{"formula": "ZnAlAsSe", "sg": "#160", "case": "Al vacancy, at the allowed chemical potentials that minimize its formation energy", "xc": "r2SCAN with HSE06 band edges", "E_form (EF at midgap) [eV]": 2.85}
{"formula": "ordered Cd0.25Hg0.25Zn0.5S", "sg": "#111", "case": "+5.4% shear, axes [110] and [001]", "xc": "PBEsol", "wavenumber of the lowest-lying optical phonon at the Brillouin zone centre (negative if imaginary) [cm⁻¹]": 41.28}
{"formula": "Ga2GeTe", "sg": "I-42d", "case": "electrons", "xc": "r2SCAN+SOC", "remark": "The undoped crystal's own electrons and holes change the coefficient by 10 μV/K or more up to 10¹⁸ per cm³ at 900 K, and the second set's often at heavier doping and lower temperature too. Those values hang on the gap, and on giving electrons and holes the same relaxation time. r2SCAN usually makes a gap too narrow. HSE06 gives these bands a gap of 1.00 eV", "highest power factor normalised by the relaxation time at 300 K [×10¹⁰ W/(m K² s)]": 15, "highest power factor normalised by the relaxation time at 600 K [×10¹⁰ W/(m K² s)]": 53, "highest power factor normalised by the relaxation time at 900 K [×10¹⁰ W/(m K² s)]": 100}
{"formula": "9R-BaRuO3", "case": "neutral O vacancy, 18h site at (0.16, 0.84, 0.56), O-rich conditions", "xc": "r2SCAN", "formation energy before geometry optimization [eV]": 3.66, "change in total magnetization [Bohr magnetons]": 0.1}
{"formula": "Tl3TaS4", "sg": "#217", "case": "structure from r2SCAN with the rVV10 vdW correction", "xc": "r2SCANh", "calculated min. direct gap [eV]": 3.37, "measured": "band gap = 2.7 eV (optical absorption edge)"}
{"formula": "Cu deposited on N-terminated diamond (110)", "xc": "r2SCAN", "interfacial energy per unit area (γ_int) [J/m^2]": 6.87}
{"formula": "ErS2", "sg": "#129", "xc": "r2SCAN+SOC", "remark": "The undoped crystal's own electrons and holes change the coefficient by 10 μV/K or more up to 10²⁰ per cm³ at 300 K, up to 10²¹ at 600 K and up to 10²¹ at 900 K, and the second set's often at heavier doping and lower temperature too. Those values hang on the overlap, and on giving electrons and holes the same relaxation time. r2SCAN can close a real gap", "intrinsic carrier concentration at 300 K [cm^-3]": 4.5e+21, "intrinsic carrier concentration at 600 K [cm^-3]": 4.5e+21, "intrinsic carrier concentration at 900 K [cm^-3]": 4.5e+21}
{"formula": "NiP", "sg": "#61", "xc": "HSE06+SOC", "undoped thermopower at 300 K with ∇T along c [uV/K]": 5, "undoped thermopower at 600 K with ∇T along c [uV/K]": 12, "undoped thermopower at 900 K with ∇T along c [uV/K]": 17}
{"formula": "Sc3Ni4Ge2Si2", "sg": "Immm", "xc": "r2SCAN", "real part of the dielectric constant at a wavelength of 633 nm": 4.1, "imaginary relative permittivity (2nk) at 633 nm": 21}
{"formula": "WRh3", "sg": "P63/mmc", "xc": "PBEsol", "R(589 nm) [%]": 64.20, "589 nm extinction coefficient": 4.356, "refractive index n (λ = 193 nm)": 0.988}
{"formula": "ZrMo3S6Te2", "sg": "#156", "case": "neutral Mo vacancy (site 3 of 3), 36-site supercell, all Δμ = 0 relative to the elemental phases", "xc": "MS-PBEl", "remark": "doubtful: it includes the strain energy of another functional's geometry", "E_f [eV]": 3.99}
{"formula": "CsKSe", "sg": "#129", "case": "same cell size and shape as CsTlSe", "xc": "M08-HX", "calculated lowest direct bandgap [eV]": 4.463, "median optical transition energy [eV]": 8.060}